| crystal | symmetry | functional | result | measured |
|---|---|---|---|---|
| β-AlH3 | - | DFT (r2SCAN) | shear modulus of elasticity 34.7 GPa; Young's modulus E 79.7 GPa; Poisson's coefficient ν 0.15; density ρ 1.09 g cm⁻³; bulk modulus 37.7 GPa; universal anisotropy 0.12 | AlH3 (R-3c): bulk modulus = 47.9 GPa (298 K, DAC XRD compression); AlH3 (α, R-3c): density = 1.477 g/cm³ |
| Ba6Sb3As | P21/c | r²SCAN+rVV10 | shear modulus of elasticity 8.9 GPa; Young's modulus E 23.9 GPa; Poisson's coefficient ν 0.34; density ρ 4.60 g cm⁻³; bulk modulus 23.9 GPa; universal anisotropy 1.1 | - |
| MnGa | R-3m | DFT (r2SCAN) | shear modulus of elasticity 55.1 GPa; Young's modulus E 135 GPa; Poisson's coefficient ν 0.23; density ρ 7.10 g cm⁻³; bulk modulus 82.5 GPa; universal anisotropy 0.04 | - |
| Rb6AlSb3 | P21/m | r²SCAN+rVV10 | shear modulus of elasticity 8.4 GPa; Young's modulus E 21.5 GPa; Poisson's coefficient ν 0.27; density ρ 3.79 g cm⁻³; bulk modulus 15.8 GPa; universal anisotropy 0.59 | - |
| BaLaTi2O6 | P4/mmm | r²SCAN+U | shear modulus of elasticity 96.7 GPa; Young's modulus E 247 GPa; Poisson's coefficient ν 0.28; density ρ 6.20 g cm⁻³; bulk modulus 184 GPa; universal anisotropy 0.01 | - |
| Zr2Se3 | P21/m | DFT (r2SCAN) | shear modulus of elasticity 33.2 GPa; Young's modulus E 83.1 GPa; Poisson's coefficient ν 0.25; density ρ 5.79 g cm⁻³; bulk modulus 54.0 GPa; universal anisotropy 0.90 | - |
| BaPd3Sb | Imma | DFT (r2SCAN) | shear modulus of elasticity 28 GPa; Young's modulus E 74 GPa | - |
| Co3S8 | R-3 | DFT (r2SCAN) | shear modulus of elasticity 66.7 GPa; Young's modulus E 164 GPa; Poisson's coefficient ν 0.23; density ρ 4.36 g cm⁻³; bulk modulus 101 GPa; universal anisotropy 0.14 | - |
| Th2Pt2In | P4/mbm | DFT (r2SCAN) | shear modulus of elasticity 41 GPa; Young's modulus E 110 GPa | - |
| LiCaSb | Pnma | DFT (r2SCAN) | shear modulus of elasticity 29.4 GPa; Young's modulus E 70.2 GPa; Poisson's coefficient ν 0.19; density ρ 3.80 g cm⁻³; bulk modulus 36.6 GPa; universal anisotropy 0.57 | - |
| Sr2GeS4 | P21/m | DFT (r2SCAN) | shear modulus of elasticity 15 GPa; Young's modulus E 39 GPa | - |
| Ta4W3 | I4/mmm | DFT (r2SCAN) | shear modulus of elasticity 76.0 GPa; Young's modulus E 206 GPa; Poisson's coefficient ν 0.36; density ρ 17.8 g cm⁻³; bulk modulus 243 GPa; universal anisotropy 0.03 | - |
| BaNi3(P2O7)2 | P21/c | r²SCAN+U | shear modulus of elasticity 54.8 GPa; Young's modulus E 139 GPa; Poisson's coefficient ν 0.26; density ρ 4.24 g cm⁻³; bulk modulus 96.2 GPa; universal anisotropy 0.17 | - |
| La2Mn2Si2N | C2/m | DFT (r2SCAN) | shear modulus of elasticity 60.7 GPa; Young's modulus E 148 GPa; Poisson's coefficient ν 0.21; density ρ 5.79 g cm⁻³; bulk modulus 84.7 GPa; universal anisotropy 0.43 | - |
| LaCuO2 | P63/mmc | DFT-PBEsol | shear modulus of elasticity 27 GPa; Young's modulus E 74 GPa | - |
| VMo5Ge2 | P-4m2 | DFT (r2SCAN) | shear modulus of elasticity 130 GPa; Young's modulus E 330 GPa; Poisson's coefficient ν 0.28; density ρ 9.53 g cm⁻³; bulk modulus 245 GPa; universal anisotropy 0.12 | - |
| Sc4TaN5 | Immm | DFT (r2SCAN) | shear modulus of elasticity 184 GPa; Young's modulus E 440 GPa; Poisson's coefficient ν 0.20; density ρ 6.47 g cm⁻³; bulk modulus 242 GPa; universal anisotropy 0.01 | - |
| Ir2ZnAl | P4/mmm | DFT (r2SCAN) | shear modulus of elasticity 124 GPa; Young's modulus E 318 GPa; Poisson's coefficient ν 0.28; density ρ 14.7 g cm⁻³; bulk modulus 243 GPa; universal anisotropy 0.09 | - |
| AuI | P42/ncm | r²SCAN+rVV10 | shear modulus of elasticity 7.9 GPa; Young's modulus E 20.6 GPa; Poisson's coefficient ν 0.31; density ρ 8.43 g cm⁻³; bulk modulus 17.9 GPa; universal anisotropy 0.20 | density = 8.25 g/cm³ (tetragonal), bulk modulus = 18.1 GPa (295 K, synchrotron powder XRD in a diamond-anvil cell to 3.3 GPa) |
| PtGe3P2 | P1 | DFT (r2SCAN) | shear modulus of elasticity 77.9 GPa; Young's modulus E 190 GPa; Poisson's coefficient ν 0.22; density ρ 7.08 g cm⁻³; bulk modulus 114 GPa; universal anisotropy 0.74 | - |
| Ca4LaO(BO3)3 | Cm | DFT (r2SCAN) | shear modulus of elasticity 41.3 GPa; Young's modulus E 109 GPa; Poisson's coefficient ν 0.32; density ρ 3.51 g cm⁻³; bulk modulus 102 GPa; universal anisotropy 0.21 | - |
| tetragonal LiYF4 | - | DFT (r2SCAN) | shear modulus of elasticity 34 GPa; Young's modulus E 90 GPa | shear modulus = 32 GPa, Young's modulus = 75 GPa |
| TiNi2Pd | P4/mmm | DFT (r2SCAN) | shear modulus of elasticity 100 GPa; Young's modulus E 259 GPa | - |
| Na2UO4 | P2/m | r²SCAN+rVV10 | shear modulus of elasticity 25 GPa; Young's modulus E 61 GPa | - |